{"formula": "Sb2Te3", "sg": "C2/m", "xc": "r2SCAN+rVV10 and r2SCAN", "mean electronic permittivity": 26.48, "lab value": "Sb2Te3 (R-3m): electronic permittivity 32.5 (along c)"}